Compound, Symmetry, Functional, Result, experimental value
layered perovskite Sr2TiO4, -, r²SCAN, centre wavenumber of the strongest Raman band 564 cm⁻¹; area fraction of the most intense Raman line in per cent 69; scattering efficiency of the strongest Raman line 230 ×10⁻⁹ per cm per sr; total Raman scattering efficiency S 340 ×10⁻⁹ per cm per sr; orientationally averaged clamped-ion permittivity 4.55, "electronic permittivity = 4.5 (powder, infrared reflectivity fit)"
BN, Fmm2, r2SCAN+rVV10 and r2SCAN, centre wavenumber of the strongest Raman band 1372 cm⁻¹; area fraction of the most intense Raman line in per cent 51; scattering efficiency of the strongest Raman line 130 ×10⁻⁹ per cm per sr; total Raman scattering efficiency S 250 ×10⁻⁹ per cm per sr; orientationally averaged clamped-ion permittivity 3.85, BN (F-43m): electronic permittivity = 4.5
Cu4Ga3AlSe8, P1, r²SCAN, centre wavenumber of the strongest Raman band 183 cm⁻¹; area fraction of the most intense Raman line in per cent 60; scattering efficiency of the strongest Raman line 11000 ×10⁻⁹ per cm per sr; total Raman scattering efficiency S 19000 ×10⁻⁹ per cm per sr; orientationally averaged clamped-ion permittivity 8.77, -
LiNbO2, P63/mmc, r²SCAN, centre wavenumber of the strongest Raman band 448 cm⁻¹; area fraction of the most intense Raman line in per cent 82; scattering efficiency of the strongest Raman line 2500 ×10⁻⁹ per cm per sr; total Raman scattering efficiency S 3100 ×10⁻⁹ per cm per sr; orientationally averaged clamped-ion permittivity 8.26, -
Sr2BiGaS5, Cmc21, r2SCAN+rVV10 and r2SCAN, centre wavenumber of the strongest Raman band 300 cm⁻¹; area fraction of the most intense Raman line in per cent 13; scattering efficiency of the strongest Raman line 600 ×10⁻⁹ per cm per sr; total Raman scattering efficiency S 4700 ×10⁻⁹ per cm per sr; orientationally averaged clamped-ion permittivity 6.25, -
Mg2AuInS4, I-42m, r²SCAN, centre wavenumber of the strongest Raman band 262 cm⁻¹; area fraction of the most intense Raman line in per cent 30; scattering efficiency of the strongest Raman line 1200 ×10⁻⁹ per cm per sr; total Raman scattering efficiency S 4200 ×10⁻⁹ per cm per sr; orientationally averaged clamped-ion permittivity 5.57, -
K2PdF6, P-3m1, r²SCAN, centre wavenumber of the strongest Raman band 567 cm⁻¹; area fraction of the most intense Raman line in per cent 41; scattering efficiency of the strongest Raman line 200 ×10⁻⁹ per cm per sr; total Raman scattering efficiency S 480 ×10⁻⁹ per cm per sr; orientationally averaged clamped-ion permittivity 2.45, -
MgGeF4, C2, r2SCAN+rVV10 and r2SCAN, centre wavenumber of the strongest Raman band 61 cm⁻¹; area fraction of the most intense Raman line in per cent 21; scattering efficiency of the strongest Raman line 49 ×10⁻⁹ per cm per sr; total Raman scattering efficiency S 230 ×10⁻⁹ per cm per sr; orientationally averaged clamped-ion permittivity 2.41, -
θ-TaN, -, r²SCAN, centre wavenumber of the strongest Raman band 530 cm⁻¹, -